Rb2TlFeF6 (P21/c, no. 14) by r2SCAN+U → AFM–PM transition temperature TN 4.3 K, mean-field transition temperature TMF 7.4 K, Weiss temperature -12 K, total magnon bandwidth W_mag 0.98 meV
orthorhombic Si2CN4(100) on hexagonal Co(10-11), which rearranged by r2SCAN+rVV10 (remark: this method missed its lab check) → bulk static dielectric constant of the film material along the film normal 5.17, optical dielectric constant of the film's bulk crystal along the film normal 2.85
NbCrN (P4/nmm, no. 129), +0.8% biaxial strain in the (100) plane by PET-OMat-S (machine-learned potential) → strain-induced change in total energy 1.815 meV atom⁻¹, direction-averaged in-plane stress σip (positive for tension) 3.067 GPa
NaAlSn2F8 (P-1, no. 2) by r2SCAN → effective mass of holes at 6° to the c-axis 2.2 m_e, effective mass of holes at 20° to the bc-plane normal 9.1 m_e, hole mass 24° off the (010) normal 28 m_e
Mg3Pt12Bi (P4/mmm, no. 123) by r2SCAN → volume 15.8 Å^3/atom
Fd-3m MgCu2(111) on Fm-3m NaBr(100) by r2SCAN+rVV10 → shortest interatomic distance across the interface 2.67 angstrom, potential step due to the interface dipole 1.32 eV
CaRh2In3 (Cmcm, no. 63) by r2SCAN → volume 21.1 Å^3/atom
ordered Hg0.75Zn0.25Te (R3m, no. 160), (11-20) slab, 9.1 Å film by r2SCAN → surface formation energy 0.15 J/m2
MgGa2SnO6 (R3) by r2SCAN → B0 193 GPa
Sr3LaNb3O12 (R3) by r2SCAN (remark: signs depend on the cell's orientation) → piezoelectric stress coefficient e11 -0.59 C/m², piezoelectric stress coefficient e14 0.11 C/m², piezoelectric stress coefficient e15 0.78 C/m², piezoelectric stress coefficient e22 0.27 C/m², piezoelectric stress coefficient e31 0.17 C/m², piezoelectric stress coefficient e33 0.37 C/m²
Rb2TiCl4F2 (C2/m) by r2SCAN+rVV10 → E above hull 19 meV atom⁻¹, E_coh per atom 4.15 eV atom⁻¹, calculated density 3.00 g/cm³
Ta4NbRu (Cmmm, no. 65) by r2SCAN → elastic modulus c44 88.0 GPa, elastic modulus c55 114 GPa, elastic modulus c66 75.3 GPa
Li4GeO4 (Cmcm), O vacancy, site 8f at 0 0.2 0.51 by r2SCAN with HSE06 band edges (remark: further charges may be stable) → (+1/+2) level relative to the valence band maximum 2.05 eV, (+1/+2) level's depth below the conduction band minimum 4.14 eV, (0/+1) level relative to the valence band maximum 2.52 eV, (0/+1) level's depth below the conduction band minimum 3.67 eV
AlSbO4 (P-421m) by r2SCAN+rVV10 → B0 227 GPa
Fe6Si6H (P3, no. 143) by r2SCAN → G-modulus 123 GPa, elastic modulus 311 GPa
Ca8Sb5Te (I-4, no. 82) by r2SCAN+rVV10 → mean Bader basin volume V_Bader of Ca 15.3 Å³, mean Bader basin volume V_Bader of Sb 49.8 Å³, mean Bader basin volume V_Bader of Te 47.7 Å³
K7NaNb8O16F16 (P1, no. 1) by r2SCANh, of the electrons alone, at long wavelengths → birefringence δ 0.201, optical refractive index 1.730
RuO2 on SiGe(001) by r2SCAN with HSE06 band edges (remark: this method failed its lab check) → Schottky barrier Φn 0.73 eV, Schottky barrier Φp 0.30 eV
P-3m1 HfTe2(0001) on P42/mnm SnO2(110) by r2SCAN+rVV10 (remark: this method failed a lab check: work of separation) → work of interfacial separation 0.41 J/m2
MgAg2Au5 (I4/mmm, no. 139) by r2SCAN → B0 127 GPa
HfZr2Cu4Si4 (Immm) by r2SCAN → PDOS(EF) of hafnium 5d orbitals per eV per atom of Hf 1.04, PDOS(EF) of zirconium 4d orbitals per eV per atom of Zr 1.09, PDOS(EF) of copper 3d orbitals per eV per atom of Cu 0.10, PDOS(EF) of silicon 3p orbitals per eV per atom of Si 0.13
RhSn2 (I4/mcm, no. 140), +1% biaxial strain in the (001) plane by MACE-MPA-0 (machine-learned potential) → volume 20.4 Å^3/atom; vs measured: unstrained RhSn2 (I4/mcm): volume 19.25 Å³/atom (diffraction)
MgAl2GeO6 (R-3) by DD-RSH-CAM → photon energy at which the absorption coefficient reaches 10 μm⁻¹ 9.070 eV, reflectance at 589 nm 5.449 %, 589 nm refractive index 1.609, 589 nm extinction coefficient 0.000, 193 nm refractive index 1.705, 193 nm extinction coefficient 0.000
germanium(II) sulfide (GeS) (P63mc, no. 186) by HSEsol → volume 28.4 Å^3/atom; vs measured: GeS (Pnma): volume 20.48 Å³/atom (diffraction)